First-principles data

We ran r²SCAN on hexagonal YHfCu₂Ga₂ (space group P-6m2) and found that its energy above the convex hull is 6 meV atom⁻¹, its cohesive energy of the solid is 4.51 eV per atom, its DOS at E_F is 0.42 per eV per atom, its γ_band is 6.00 mJ/(mol K²), its ρ is 8.36 g/cm³ and its ΔE_f with SOC is -0.518 eV per atom.
When orthorhombic Ta₂Ni (space group Fmmm) is calculated with r²SCAN, the energy above the convex hull is 160 meV atom⁻¹, the cohesive energy of the solid is 6.95 eV per atom, the DOS at E_F is 0.82 per eV per atom, the γ_band is 5.82 mJ/(mol K²), the ρ is 15.12 g/cm³ and the ΔE_f with SOC is -0.095 eV per atom.
We ran GGA-PBEsol on alpha-Ga₂O₃ and found that its lowest Γ-point phonon frequency excluding acoustic modes (imaginary reported as negative) is 150.9 1/cm, its average linear thermal expansion coefficient at room temperature is 7.008 ppm/K, its overall Grueneisen parameter (T = 300 K) is 1.425, its heat capacity C_p at room temperature is 94.95 J/(mol K) and its entropy at 298.15 K is 84.20 J/(mol K). Experiment gives it a linear thermal expansion coefficient of 9.347 10⁻⁶/K (along c, 273 K, constant). Experiment gives Ga2O3 (C2/m) a standard entropy of 84.78 J/(mol K) (298 K). Experiment gives Ga2O3 (rhombic) a heat capacity of 92.1 J/(mol K) (298 K).
When monoclinic Ba₄SI₄ (space group C2/m) is calculated with r²SCAN+rVV10, the energy above the convex hull is 32 meV atom⁻¹, the cohesive energy of the solid is 3.90 eV per atom, the DOS at E_F is 0.52 per eV per atom, the γ_band is 11.07 mJ/(mol K²), the ρ is 4.81 g/cm³ and the ΔE_f with SOC is -1.915 eV per atom.
We ran r²SCAN on orthorhombic Zr₆RuRh₅ (space group Cmmm) and found that its energy above the convex hull is 69 meV atom⁻¹, its cohesive energy of the solid is 6.41 eV per atom, its DOS at E_F is 0.83 per eV per atom, its γ_band is 23.5 mJ/(mol K²) and its ρ is 9.14 g/cm³.
We ran r²SCAN on GdAu2In (space group Fm-3m) and found that its energy above the convex hull is 0.0 meV atom⁻¹, its cohesive energy of the solid is 4.06 eV per atom, its DOS at E_F is 0.41 per eV per atom, its γ_band is 3.88 mJ/(mol K²), its ρ is 12.92 g/cm³ and its ΔE_f with SOC is -0.745 eV per atom.
We ran r²SCAN+rVV10, harmonic on hexagonal CsMgI₃ (space group P6₃/mmc) and found that its r2SCAN ratio of the top to the bottom of the first phonon gap (1 if gapless) is 1.35, its vibrational zero-point energy at the r²SCAN level is 16.5 meV atom⁻¹ and its DFT (r2SCAN) vibrational entropy at T = 298 K is 262.0 J/(mol K).
When orthorhombic Sc₂PtZn₃ (space group Fmmm) is calculated with r²SCAN, the energy above the convex hull is 44 meV atom⁻¹, the cohesive energy of the solid is 3.69 eV per atom, the DOS at E_F is 0.46 per eV per atom, the γ_band is 6.48 mJ/(mol K²), the ρ is 7.88 g/cm³ and the ΔE_f with SOC is -0.663 eV per atom.
When triclinic CaNiP₂O₇ (space group P-1) is calculated with r²SCAN+U, the C_v(50 K) is 22 J/(mol K), the C_v(100 K) is 72 J/(mol K), the C_v(200 K) is 140 J/(mol K), the C_v(298 K) is 180 J/(mol K), the C_v(600 K) is 238 J/(mol K) and the C_v(1000 K) is 258 J/(mol K).
We ran r²SCAN+rVV10 on monoclinic BiP (space group C2/m) and found that its energy above the convex hull is 77 meV atom⁻¹, its cohesive energy of the solid is 2.97 eV per atom, its DOS at E_F is 0.31 per eV per atom, its γ_band is 1.48 mJ/(mol K²), its ρ is 7.10 g/cm³ and its ΔE_f with SOC is 0.093 eV per atom.
We ran PBEsol+DMFT on rhombohedral TiF (space group R-3m) (P = 1.5 GPa) and found that its coefficient of the T-linear term in the electronic heat capacity is 1.654 mJ/(mol K²).
When orthorhombic Y₂CoIrAl₄ (space group Amm2) is calculated with r²SCAN, the energy above the convex hull is 53 meV atom⁻¹, the cohesive energy of the solid is 5.01 eV per atom, the DOS at E_F is 0.66 per eV per atom, the γ_band is 12.40 mJ/(mol K²), the ρ is 6.06 g/cm³ and the ΔE_f with SOC is -0.704 eV per atom.
We ran r²SCAN on orthorhombic Ti₂VGa (space group Ama2) and found that its energy above the convex hull is 42 meV atom⁻¹, its cohesive energy of the solid is 4.52 eV per atom, its DOS at E_F is 0.82 per eV per atom, its γ_band is 7.76 mJ/(mol K²) and its ρ is 5.78 g/cm³.
When hexagonal La₂Pd₂GeP (space group P-6m2) is calculated with r²SCAN, the energy above the convex hull is 11 meV atom⁻¹, the cohesive energy of the solid is 5.11 eV per atom, the DOS at E_F is 0.48 per eV per atom, the γ_band is 6.72 mJ/(mol K²) and the ρ is 7.42 g/cm³.
We ran r²SCAN on tetragonal Ti₂Fe₂CoRhGa₂ (space group P-4m2) and found that its energy above the convex hull is 44 meV atom⁻¹, its cohesive energy of the solid is 4.79 eV per atom, its DOS at E_F is 0.06 per eV per atom, its γ_band is 1.04 mJ/(mol K²) and its ρ is 8.44 g/cm³.
We ran PBEsol+DMFT on tetragonal RuCu₃Al₅ (space group I-4m2) (-1.2% strain applied along the [100] axis) and found that its coefficient of the T-linear term in the electronic heat capacity is 12.078 mJ/(mol K²).